Compound; Symmetry; System; Theory; Remark; Result; experiment
tetragonal MnN; -; +1.6% biaxial strain in the (001) plane; HSE06; -; "electronic DOS in a window of about ±0.4 eV centered on the Fermi energy 0.210 states/eV per atom; Γ-point frequency of the computational cell's topmost phonon branch 574.0 cm-1; maximum site-projected spin moment 3.749 μB; elastic strain energy 7.173 meV per atom; mean in-plane stress σ∥ (positive = tensile) 6.980 GPa"; unstrained MnN (θ, tetragonally distorted rocksalt, I4/mmm): ordered moment 3.3 μB (for Mn, 298 K, neutron powder diffraction)
CaCl8Sn3; #166; -; r²SCAN + SOC; -; r2SCAN+SOC band gap 2.76 eV; -
Au4InZn; #11; -; r²SCAN; -; "Au-5d N(EF) per eV per Au atom 0.085; Zn-3d N(EF) per eV per Zn atom 0.006; In-5s N(EF) per eV per In atom 0.15; In-5p N(EF) per eV per In atom 0.45"; -
C5Mo2Si3(010) surface; #44; 15.3 Å film; r²SCAN; -; "average nearest-neighbor distance 1.888 Å; geometric slab thickness excluding atomic radii 14.21 Å; minimum nearest-neighbour distance 1.797 Å"; -
B2LaO6Rh; #148; -; r²SCAN; -; "Pugh's ratio B/G 3.51; vl 6.55 km s⁻¹; transverse sound velocity 2.97 km s⁻¹; Debye-averaged speed of sound 3.35 km s⁻¹; Debye temp. 444 K; minimum lattice thermal conductivity κ_min 1.4 W/m-K"; -
CaWO4(101) grown on KI(100); -; -; r²SCAN+rVV10; -; "interface separation energy 0.520 J/m²; shortest nearest-neighbor distance across the interface 2.66 Å; potential step due to the interface dipole -0.623 eV"; -
N2Ni3Y3Zn2; #166; -; PBEsol+DMFT; -; "largest long-lived d-shell local moment in the paramagnetic state 0.066 μB; max. instantaneous d moment 1.010 μB; quasiparticle mass renormalization 1.195"; -
CoTi2WN5; P-1; -; r²SCAN; -; enthalpy of formation -0.93 eV/atom; -
ClSbSe; #11; neutral selenium-on-chlorine antisite defect, 24-atom cell, from the pure elements; LDA; -; defect formation energy 1.49 eV; -
Zr2PtBe2; P4/mbm; -; r²SCAN; -; "imaginary part of the interband dielectric function at 0.5 eV 30; imaginary part of the interband dielectric function at 0.75 eV 46; imaginary part of the interband dielectric function at 1 eV 36; imaginary part of the interband dielectric function at 1.25 eV 22; imaginary part of the interband dielectric function at 1.5 eV 19; imaginary part of the interband dielectric function at 2 eV 21"; -
FePtRhTi; #119; -; r²SCAN; -; "Pt 5d PDOS per atom integrated over occupied states 8.9; centroid of the occupied Pt 5d PDOS (EF = 0) -4.01 eV"; -
Cu3IrAl8; Pm-3m; -; GGA-PBEsol; without LO-TO splitting; ω_max(Γ) 345 cm-1; -
Co3MoN4; I-42m; -; r²SCAN; -; net spin moment 0.00 μB/atom; -
AsCeO4; #141; -; r²SCAN+U; -; volume 14.7 A^3/atom; AsCeO4 (P21/c): volume 13.64 Å³/atom (293 K, diffraction)
CoLi4O6Pd; #5; -; r²SCAN+U; -; "shortest Co–O bond length 1.89 Å; shortest Pd–O bond length 2.00 Å; shortest Li–O bond length 2.01 Å"; -
Ag7Au2; #189; -; r²SCAN; -; "mean Bader charge on silver atoms 0.08 e; mean Bader charge on gold atoms -0.30 e"; -
HfSb5U3; #193; -; r²SCAN+rVV10; -; U-site μ_spin magnitude (incl. SOC) 2.39 μB; -
CaNi9Si2; I41/amd; -; r²SCAN; -; enthalpy of formation -0.35 eV/atom; -
C10H24BrN2NaO5; #5; -; HSE06; -; "theoretical Eg^dir 6.46 eV; theoretical Eg (with SOC) 6.33 eV"; -
Ag2BaS2; #139; -; r²SCAN; -; "electron DOS effective mass 0.24 m_0; CB effective density of states at 300 K 2.9e+18 cm⁻³; energy separation to the next conduction band 0.38 eV; hole effective mass mp* 1.2 m_0; DOS effective mass m*_DOS (holes) 3.1 m_0; effective density of states in the valence band at 300 K 1.4e+20 cm⁻³"; -
AlHgInSe4; #82; -; HSE06+D3; -; theoretical band gap 1.92 eV; -
In2LiRu(331) surface; #225; -; r²SCAN; -; surface energy 1.01 J/m²; -
Ti3Cr2Si3; P63/mcm; -; r²SCAN; -; B0 147 GPa; -
F6InK2Mo; #59; -; r²SCAN+U; -; "hole effective mass along b 3.1 m_0; a-axis hole effective mass 24 m_0"; -